hexagonal CsMgCl₃; r2SCAN; lattice constant a 7.289 Å; lattice constant c 6.162 Å; density 3.087 g/cm³; mean distance to the nearest neighbour 2.726 Å; vs observed: a = 7.269, c = 6.187 Å, density = 3.09 g/cm³ (hexagonal, CsNiCl3 type, single crystal, X-ray density)
nalipoite (NaLi₂PO₄), electrons as charge carriers; HSE06 + spin-orbit coupling; Seebeck coefficient at 900 K (doping 1e+18 per cm³) -565 μV/K; Seebeck coefficient at 900 K (doping 1e+19 per cm³) -368 μV/K; Seebeck coefficient at 900 K (doping 1e+20 per cm³) -181 μV/K
Ag2Ta2Se5S (space group Cm), +1% uniaxial strain along [010]; PET-OMAD-S (machine-learned potential); energy relative to the unstrained cell 0.711 meV/atom; uniaxial stress, positive in tension 1.106 GPa
tetragonal BaAgIn₂Pb (space group I4mm, #107); r2SCAN; interband ε2 (3 eV) 11; interband ε2 (5 eV) 3.7
tetragonal Cu₂HgSiS₄ (space group I4̄2m, #121); LDA; hole mass (harmonic mean over directions) 0.311 m_e
orthorhombic CaTaO₂N (space group Pmc2₁, #26); r2SCAN (remark: signs depend on the cell's orientation); piezoelectric stress coefficient (e15) 0.86 C/m²; piezoelectric stress coefficient (e24) 2.35 C/m²; piezoelectric stress coefficient (e31) 0.51 C/m²; piezoelectric stress coefficient (e32) 4.27 C/m²; piezoelectric stress coefficient (e33) 5.65 C/m²
orthorhombic YCrWO₆ (space group Pna2₁, #33); r2SCAN+U; mean Bader basin volume (Y) 12.0 Å³; mean Bader basin volume (Cr) 7.7 Å³; mean Bader basin volume (W) 8.6 Å³; mean Bader basin volume (O) 12.5 Å³
Mg2SnSiAs4 (space group I-4), holes; HSE06 + spin-orbit coupling; highest power factor over relaxation time (300 K) 10 ×10¹⁰ W/(m K² s); highest power factor over relaxation time (600 K) 33 ×10¹⁰ W/(m K² s); highest power factor over relaxation time (900 K) 55 ×10¹⁰ W/(m K² s)
monoclinic KGdPdO₃ (space group C2/m, #12), 300 K; r2SCAN; cubic forces at classical thermal displacements percent of harmonic 18; four phonon percent of heat carrying phonons scattering 10; tunnelling percent of conductivity 9
monoclinic Mn₄(C₂O₄)(PO₄)₂·2H₂O (space group P2₁/c, #14); r2SCAN+U+rVV10; elastic constant (C44) 24.0 GPa; elastic constant (C55) 31.7 GPa; elastic constant (C66) 15.4 GPa; elastic constant (C15) 0.3 GPa; elastic constant (C25) -2.7 GPa; elastic constant (C35) 1.6 GPa
α-CaGe₂; r2SCAN + spin-orbit coupling (remark: The undoped crystal's own electrons and holes change the coefficient by 10 μV/K or more up to 10²⁰ per cm³ at 300 K, up to 10²⁰ at 600 K and up to 10²⁰ at 900 K, and the second set's often at heavier doping and lower temperature too. Those values, of which some even have their sign reversed, hang on the overlap, and on giving electrons and holes the same relaxation time. r2SCAN can close a real gap. HSE06 gives these bands no gap); undoped Seebeck coefficient with scattering by density of states (300 K) 26 μV/K; undoped Seebeck coefficient with scattering by density of states (600 K) 59 μV/K; undoped Seebeck coefficient with scattering by density of states (900 K) 58 μV/K
monoclinic Mg₃FeAl₈Si₁₀O₃₆ (space group C2, #5); r2SCAN+U; bulk modulus 133 GPa
cubic diamond (C), As-vacancy complex; r2SCAN; binding energy (positive if they attract) (As_C(+1) + v_C(0) → As_C–v_C(+1)) 5.52 eV; binding energy (positive if they attract) (As_C(+1) + v_C(-1) → As_C–v_C(0)) 7.08 eV; binding energy (positive if they attract) (As_C(+1) + v_C(-2) → As_C–v_C(-1)) 10.30 eV
tetragonal ZnGa₂SnN₄ (space group I4̄2m, #121); PBEsol; bulk modulus 167 GPa
trigonal Sc₂MgAu₃ (space group P3̄m1, #164); r2SCAN; unscreened plasma energy of free electrons 4.68 eV; least unscreened plasma energy over polarisations 4.37 eV; lowest plasmon 11.74 eV; plasmonic quality −ε1/ε2 at 633 nm 0.87; sunlight absorbed by an opaque piece 34 %; daylight through a 10 nm film 50 %
orthorhombic Cu₂O(SO₄) (space group Pnnm, #58); r2SCAN+U; net moment 0.00 μB/atom; vs observed: CuS0.5O2.5 (alloy, C2/m): saturation moment per atom = 0.0575 μB (along b, 1.5 K, neutron diffraction)
monoclinic Cs₂PuO₂F₄ (space group C2/m, #12); r2SCAN+U; mean Bader basin volume (Cs) 34.1 Å³; mean Bader basin volume (Pu) 14.3 Å³; mean Bader basin volume (O) 16.8 Å³; mean Bader basin volume (F) 16.5 Å³
cubic Ag₂Pt₂O₇ (space group Fd3̄m, #227); r2SCAN; elastic constant (C11) 286 GPa; elastic constant (C12) 132 GPa; elastic constant (C44) 86.6 GPa
triclinic NaHgBr₃ (space group P1̄, #2); r2SCAN+rVV10 shifted to the HSE06 gap; onset of direct absorption at 1 per μm 3.34 eV; theoretical onset above band gap 0.19 eV; onset of direct absorption at 10 per μm 3.86 eV; direct absorption at 589 nm 0.00 per μm; efficiency of an ideal solar cell 0.5 μm thick by direct absorption 1.9 %
monoclinic Tl₅SbSe₆ (space group C2/m, #12); r2SCAN+rVV10; plasma frequency 1.61 eV; rms Fermi velocity 3.84 ×10⁵ m/s; resistivity times mean free path 77.3 ×10⁻¹⁶ Ω m²; lowest plasma frequency 1.33 eV; highest plasma frequency 1.94 eV; resistivity times mean free path along best axis 56.7 ×10⁻¹⁶ Ω m²
isoferroplatinum (FePt₃), under an applied pressure of 7.5 GPa; PBEsol (remark: not the ground state); density of states within about 0.2 eV of the Fermi level 1.185 states/eV per atom; mean Fermi velocity 3.110 10⁵ m/s; spin polarisation near the Fermi level -41.20 %; largest spin moment on one atom 3.117 μB; vs observed: FePt3 (Cu3Au type, Pm-3m) at ambient pressure: ordered moment = 3.3 μB (for Fe, 0 K, saturation moment)
monoclinic Cu₂HgSiSeS₃ (space group Cm, #8), electrons as charge carriers; HSE06 + spin-orbit coupling; highest power factor over relaxation time (300 K) 3.8 ×10¹⁰ W/(m K² s); highest power factor over relaxation time (600 K) 14 ×10¹⁰ W/(m K² s); highest power factor over relaxation time (900 K) 27 ×10¹⁰ W/(m K² s)
tetragonal Ba₂Au₄SnGe₃ (space group P4̄m2, #115); r2SCAN; width of hyperbolic range 0.00 eV; mean interband ε2 from 800 to 2500 nm 27
δ-Pd2Al3 (space group P-3m1), -2% uniaxial strain along [1-100]; TM; density of states within about 0.2 eV of the Fermi level 0.240 states/eV per atom